First-principles data

β-Si3N4, substitutional antimony impurity at the silicon site (Sb_Si)
functional: r2SCAN with HSE06 band edges
FWHM at 300 K of the luminescence from hole capture by a centre of charge 0: 0.77 eV

CaCuGe (#194)
functional: r²SCAN
Cu–Ge nearest-neighbor distance: 2.39 angstrom
Ca–Cu nearest-neighbor distance: 3.17 angstrom

LiCoNiGe (#216)
functional: GGA-PBEsol
average volume per atom: 10.7 Å3/atom

Cu2WTe4 (#111), T = 300 K
functional: r2SCAN+rVV10
lattice contribution to the thermal conductivity along a within one grain of size 100 nm: 2.6 W/m·K
grain-interior phonon thermal conductivity parallel to b at 100 nm grain size: 2.6 W/m·K
grain-interior phonon thermal conductivity parallel to c at 100 nm grain size: 0.56 W/m·K

Nb6AgHg3 (Amm2)
functional: r2SCAN-L
DOS within ~0.2 eV of E_F: 0.579 states/eV per atom

Sr2Ti3O8 (#12)
functional: HSE06+BSE
electron–hole binding energy of the lowest direct excitonic state: 0.846 eV
energy of the lowest optically active exciton: 3.770 eV
E_onset (α = 10 μm⁻¹): 3.784 eV
optical reflectance for 589 nm light: 14.87 %
n at 589 nm: 2.255

rhombohedral Bi
functional: PET-OMat-S (machine-learned potential)
average volume per atom: 36.6 Å3/atom
observed: volume 34.99 Å³/atom (4 K, diffraction)

Pd5B2 (201) deposited on Zr3GeO8 (103)
functional: r2SCAN+rVV10
smallest cross-interface atomic separation: 1.33 angstrom
potential step due to the interface dipole: -0.01 eV